We ran PBE force theorem on tetragonal cupric chromite [I4_1/amd] (transition: Curie) and found that its θCW (magnetic force theorem) is 93 K. Experiment gives CuCr2O4 (spinel) a Curie-Weiss temperature of -600 K. We ran r2SCAN on MgCN2 [P63/mmc] and found that its magnetic moment per atom is 0.00 μB per atom. We ran PBEsol on MgZnO2 [P63mc] and found that its theoretical smallest direct gap is 1.624 eV. Experiment gives MgZnO2 (alloy, P63mc) a band gap of 4.5 eV (film). We ran PET-OMAD-S+D3(BJ) (machine-learned potential) on a sheet of InGaS2 [R3m] (1 layer) and found that its cleaving energy is 0.45 J m-2. We ran rev-vdW-DF2 on a sheet of TaSn3Se8 [C2/m] (2 layers) (remark: doubtful: the cells may differ in a second way, such as a distortion that only some of them made, so their differences needn't come from the stated change) and found that its cleaving energy is 0.23 J m-2. When CoNbTe2 [Cmce] is calculated with r2SCAN, the mass density is 7.08 g/cc, the formation energy with respect to competing phases is 36 meV atom⁻¹, the cohesive energy is 4.30 eV/atom and the density of states at the Fermi energy is 0.49 per eV per atom. We ran PBEsol on TiCo4P2 [P4_2/mnm] and found that its mass density is 7.37 g/cc and its density of states at the Fermi energy is 1.21 per eV per atom. When RbRh2Bi2 [I4/mmm] is calculated with r2SCAN+rVV10, the mass density is 8.73 g/cc, the formation energy with respect to competing phases is -13 meV atom⁻¹, the cohesive energy is 3.80 eV/atom and the density of states at the Fermi energy is 0.37 per eV per atom. We ran r2SCAN on LaInSi (001) [Imma] and found that its E_vac − EF is 4.38 eV. When ThSeS [Pnma] is calculated with r2SCAN, the atomic volume is 23.9 Å³ per atom. We ran LDA on a 2D form of niobium(IV) sulfide (parallel bilayer, S-on-S stacking) and found that its density of states within about 0.2 eV of the Fermi energy is 0.631 states/eV per atom. We ran HSE (25% exact exchange in Si, 33% in Ge) defect energies with mass action on a crystal of germanium grown at 600 °C with gallium impurities at a density of 10^19.8 cm⁻³ (remark: in holes, at the solubility limit) and found that its log10 of the doping limit in cm⁻³ is 20.46. When a 2D form of HfPt2S6 [P-31m] (2-layer slab) is calculated with r2SCAN+D3(BJ), the cleaving energy is 0.33 J m-2. We ran PBEsol on hexagonal close-packed titanium and found that its basal-plane ρλ is 12.31 10⁻¹⁶ Ω m² and its ρ × λ parallel to the c axis is 9.813 10⁻¹⁶ Ω m². When MoZrN2 [P4/nmm] is calculated with r2SCAN+rVV10, the theoretical electronic band gap is 0.00 eV. We ran HSE06 on a sheet of CrCl3 (-1.5% biaxial strain in its plane) and found that its theoretical electronic band gap is 3.88 eV. When CuZnSTe [R3m] is calculated with r2SCAN, the density of states within about 0.2 eV of the Fermi energy is 0.584 states/eV per atom and the average Fermi velocity is 4.271 10⁵ m/s. When B2 ScIr [Pm-3m] is calculated with PBEsol, the C12 is 177.0 GPa and the C44 is 89.44 GPa. We ran LDA on boron nitride [Fmm2] (biaxially strained by +3% in the (010) plane) and found that its E_strained − E_unstrained is 50.73 meV atom⁻¹ and its mean in-plane normal stress in the tension-positive convention is 29.54 GPa. When RbZn2(BO3)Br2 [R32] is calculated with at 0 K, r2SCAN, the largest linear electro-optic coefficient at constant strain is 0.49 pm/V, the maximum clamped electro-optic figure of merit n³r is 1.9 pm/V and the maximum clamped EO figure of merit n³r/εr (εr in the field direction) is 0.44 pm/V. We ran r2SCAN on ordered Cs0.5Rb0.5S4 [C2] and found that its mass density is 2.13 g/cc, its formation energy with respect to competing phases is 62 meV atom⁻¹ and its cohesive energy is 2.96 eV/atom. When Sr3P2N3 [Cmce] is calculated with r2SCAN, the theoretical minimum direct energy gap is 1.52 eV. When PaOF3 [Cmcm] is calculated with r2SCAN+rVV10, the mass density is 6.78 g/cc and the cohesive energy is 6.45 eV/atom. When Hg3TiS2F6 [P-3m1] is calculated with r2SCAN+rVV10, the mass density is 6.25 g/cc, the formation energy with respect to competing phases is 54 meV atom⁻¹ and the cohesive energy is 3.63 eV/atom. We ran r2SCAN on layered LiCoO2 [R-3m] and found that its enthalpy of formation is -1.75 eV/atom. Experiment gives it a formation enthalpy of -678.1 kJ/mol, or -1.757 eV/atom (powder, 298 K, high-temperature oxide melt drop solution calorimetry). When ordered Hg0.5Cd0.5Se [R3m] is calculated with PET-OMAD-S (machine-learned potential), the min. optical phonon freq. at Γ (imag. as negative) is 25.47 cm⁻¹. We ran r2SCAN on NaCd4P3 [R-3m] and found that its atomic volume is 22.8 Å³ per atom. When a 2D form of ordered SnS0.5Se1.5 [P2_1/m] (1-layer) is calculated with PET-OMAD-S+D3(BJ) (machine-learned potential), the cleaving energy is 0.56 J m-2. When InGaSb2 [P4/mmm] is calculated with MACE-MPA-0 (machine-learned potential), the Hill shear modulus is 18.48 GPa, the isotropic Young's modulus in the Voigt–Reuss–Hill (VRH) scheme is 49.16 GPa, the C11 is 73.38 GPa, the C12 is 54.91 GPa, the C13 is 17.03 GPa and the C33 is 109.2 GPa. We ran r2SCAN+rVV10 on K3Cu3N2 [R-3m] and found that its enthalpy of formation is -0.02 eV/atom. We ran PBE on Nb2V2GeSi [P4mm] (remark: doubtful: it includes the strain energy of another functional's geometry) and found that its enthalpy of formation is -0.52 eV/atom. We ran PBEsol on rocksalt scandium monoselenide (uniaxial strain ε = +0.75% along [110]) (remark: doubtful) and found that its intrinsic resistivity at 300 K is 51.3 uOhm cm.